{"compound": "Y-Co-Ga compound Y5Co5Ga", "space_group": "#63", "method": "r2SCAN", "heat of formation [eV per atom]": -0.20}
{"compound": "gallium bismuth arsenide (Ga4BiAs3)", "space_group": "#215", "method": "GW (G0W0 from HSE06)", "computed bandgap [eV]": 0.40}
{"compound": "PbZr3O4F6", "space_group": "Fm-3m", "method": "r2SCAN", "remark": "without LO-TO splitting", "highest Γ-point phonon frequency [cm^-1]": 664}
{"compound": "Nb-V-W compound NbV2W9", "space_group": "#71", "method": "PBEsol", "DOS near EF (about ±0.4 eV) [states/eV per atom]": 0.447}
{"compound": "lithium strontium phosphide (Li4SrP2)", "space_group": "#166", "system": "lithium interstitial, under the most favorable growth conditions for the defect", "method": "r2SCAN with HSE06 band edges", "ΔHf (EF = E_VBM + Eg/2) [eV]": 0.30}
{"compound": "Sc-Cu-Rh-Ga compound Sc3CuRh2Ga3", "space_group": "#189", "method": "PET-OMAD-S (machine-learned potential)", "lowest ω_opt(Γ) (< 0 if imaginary) [cm^-1]": 89.97}
{"compound": "GeSi2O6", "space_group": "#15", "system": "aluminum atom occupying a silicon lattice site", "method": "r2SCAN with HSE06 band edges", "remark": "further charges may be stable", "full width at half maximum of the emission band at 300 K for electron capture at charge 0 [eV]": 0.79}
{"compound": "titanium chromium gallium carbide (TiCrGaC)", "space_group": "#186", "method": "r2SCAN", "per-atom electron population of the occupied Ti(3d) states": 2.8, "Ti 3d-band center vs. EF (occupied states) [eV]": -2.72, "per-atom electron population of the occupied Cr(3d) states": 5.0, "Cr 3d-band center vs. EF (occupied states) [eV]": -2.58, "per-atom electron population of the occupied Ga(4s) states": 1.2, "Ga 4s-band center vs. EF (occupied states) [eV]": -6.36}
{"compound": "Cd2Os2O7", "space_group": "Fd-3m", "method": "r2SCAN", "magnetic moment per atom [Bohr magnetons per atom]": 0.00}
{"compound": "cubic KY3F10", "experiment": "density = 4.28 g/cm³ (cubic, 300 K)", "method": "r2SCAN", "E above hull [meV/atom]": 0.0, "cohesive energy per atom [eV per atom]": 5.87, "density ρ [g/cm^3]": 4.29}
{"compound": "Ca-Pd-Cu compound Ca8Pd2Cu", "space_group": "#8", "method": "r2SCAN", "worst-axis ρ0λ [×10⁻¹⁶ Ω m²]": 28.6}
{"compound": "AgMgRhF6", "space_group": "P-31c", "system": "holes", "method": "r2SCAN with spin–orbit coupling", "remark": "The holes are so heavy that they may hop rather than move in bands, which the calculation assumes", "(PF/τ)_max (600 K) [×10¹⁰ W/(m K² s)]": 13, "(PF/τ)_max (900 K) [×10¹⁰ W/(m K² s)]": 12}
{"compound": "aluminum zirconium sulfide (Al2ZrS5)", "space_group": "#12", "method": "r2SCAN+rVV10", "density ρ [g/cm^3]": 3.32, "energy relative to competing phases [meV/atom]": 17, "cohesive energy per atom [eV per atom]": 5.05}
{"compound": "C40 niobium disilicide", "method": "r2SCAN", "average interband contribution to Im(ε) in the 800–2500 nm range": 15}
{"compound": "Ba2CaC6O6N6", "space_group": "#148", "method": "r2SCAN", "magnitude of CQ(O) [MHz]": 7.49, "highest-frequency O NQR line [MHz]": 2.00, "electric field gradient Vzz at N [×10²¹ V/m²]": -5.54, "EFG asymmetry parameter η at the N site": 0.87, "magnitude of CQ(N) [MHz]": 2.74, "highest-frequency N NQR line [MHz]": 2.64}
{"compound": "Mo-Rh-Cu compound Mo3Rh2Cu3", "space_group": "#155", "method": "r2SCAN", "elastic tensor component C33 [GPa]": 322.1, "elastic tensor component C44 [GPa]": 67.79, "Voigt-Reuss-Hill Poisson ratio ν_VRH": 0.339, "longitudinal wave speed cL in a polycrystal [km/s]": 5.623, "polycrystalline transverse sound velocity [km/s]": 2.774, "Debye temperature ΘD from the average sound velocity [K]": 385.9}
{"compound": "Hf0.55Y0.33Mg0.12O1.715 glass", "method": "r2SCAN with HSE06's shift", "remark": "a learned potential made the glass", "computed optical gap E_opt from Tauc extrapolation [eV]": 5.490, "optical constant n at 633 nm": 2.022}
{"compound": "Ir5CoAl4", "space_group": "P4/mmm", "system": "at 5 GPa", "method": "r2SCAN", "magnetic moment per atom [Bohr magnetons per atom]": 0.28}
{"compound": "Co-Ni-Cu compound CoNiCu3", "space_group": "#8", "method": "LDA", "DOS near EF (about ±0.4 eV) [states/eV per atom]": 0.904, "spin polarization ratio near the Fermi energy [%]": -34.98, "highest spin moment of any atom [μ_B]": 1.438}
{"compound": "Cu2HgSiTe2Se2", "space_group": "C2", "system": "Te vacancy", "method": "r2SCAN+rVV10 with HSE06 band edges", "0–0 transition energy for hole capture starting from charge state -1 [eV]": 0.50, "reorganization energy for hole capture by the q = -1 defect [eV]": 0.01, "peak photon energy emitted if hole capture by the -1 charge state is radiative [eV]": 0.49, "free-to-bound emission linewidth at 300 K (hole capture in charge state -1) [eV]": 0.05}
{"compound": "rubidium magnesium manganese bromide (Rb2MgMnBr6)", "space_group": "#166", "method": "r2SCAN+U+rVV10 shifted to the HSE06 gap", "static index of refraction (electronic only)": 1.80, "high-frequency dielectric constant": 3.25, "real refractive index (589 nm)": 1.84, "long-wavelength refractive-index anisotropy": 0.006, "birefringence at a wavelength of 589 nm": 0.006, "Vd": 32}
{"compound": "sodium praseodymium tungsten oxide (NaPrW2O8)", "space_group": "#12", "method": "r2SCAN", "shortest W–O bond length [Å]": 1.77, "shortest Na–O bond length [Å]": 2.33, "shortest Pr–O bond length [Å]": 2.41}
{"compound": "Ti5Pd4Pt", "space_group": "P4/mmm", "method": "r2SCAN", "remark": "metallic, and in good metals electrons carry most of the heat", "B/G": 2.50, "speed of longitudinal sound waves [km/s]": 5.36, "transverse wave speed cT [km/s]": 2.74, "Debye sound velocity vD [km/s]": 3.07, "T_Debye [K]": 367, "minimum lattice thermal conductivity [W/(m·K)]": 0.97}
{"compound": "(110) stannite-type copper iron tin selenide surface", "system": "top layer a half layer of Se, then 2 Cu, from the bulk band edges", "method": "r2SCAN", "VBM depth below vacuum [eV]": 5.35}
{"compound": "zinc blende manganese monotelluride", "experiment": "MnTe (F-43m): Young's modulus = 34 GPa (film, nanoindentation on the)", "method": "r2SCAN+rVV10", "shear elastic modulus [GPa]": 12, "elastic modulus [GPa]": 32}
{"compound": "Al0.625Ga0.375As/Al0.8125Ga0.1875As on GaAs(001)", "method": "HSE06 with spin–orbit coupling", "conduction band offset ΔEc (positive if lower in Al0.625Ga0.375As) [eV]": -0.101, "valence band offset ΔEv (positive if lower in Al0.8125Ga0.1875As) [eV]": 0.114, "computed band gap of Al0.625Ga0.375As [eV]": 1.955, "computed band gap of Al0.8125Ga0.1875As [eV]": 1.967}
{"compound": "La-Y-Au compound LaY2Au6", "space_group": "#71", "method": "r2SCAN", "bare intraband plasma frequency ħω_p [eV]": 3.89, "minimum unscreened plasma energy over polarizations [eV]": 3.33, "lowest plasmon energy [eV]": 10.35, "plasmonic quality factor −ε1/ε2 at 633 nm": 0.39, "solar absorptance of an opaque sample [%]": 42, "daylight transmittance of a 10 nm film [%]": 39}
{"compound": "titanium rhodium phosphide (Ti2Rh5P)", "space_group": "#55", "method": "r2SCAN", "unscreened plasma frequency [eV]": 0.91, "RMS Fermi velocity [×10⁵ m/s]": 2.27, "λ × ρ0 [×10⁻¹⁶ Ω m²]": 159, "ωp,min [eV]": 0.70, "max. plasma freq. [eV]": 1.10, "product of resistivity and electron mean free path along the most favourable axis [×10⁻¹⁶ Ω m²]": 124}
{"compound": "magnesium niobium oxide (MgNb4O10)", "space_group": "#1", "system": "T = 300 K", "method": "r2SCAN", "third-order force as a percentage of the second-order force for classical thermal displacements": 15, "four-phonon share of heat-carrying phonon scattering in per cent": 4, "percentage contribution of tunneling to thermal conductivity": 7}
{"compound": "Na2LiCu3Ge6", "space_group": "R32", "method": "r2SCAN+rVV10", "remark": "doubtful: it includes the strain energy of another functional's geometry", "heat of formation [eV per atom]": 0.18}
{"compound": "barium hafnium sulfide", "space_group": "#12", "method": "r2SCAN+rVV10", "K0 [GPa]": 47}
{"compound": "1T-niobium(IV) sulfide", "space_group": "#164", "method": "r2SCAN+rVV10", "intensity reflection coefficient at 450 nm [%]": 21, "intensity reflection coefficient at 550 nm [%]": 36, "intensity reflection coefficient at 633 nm [%]": 44, "intensity reflection coefficient at 650 nm [%]": 45}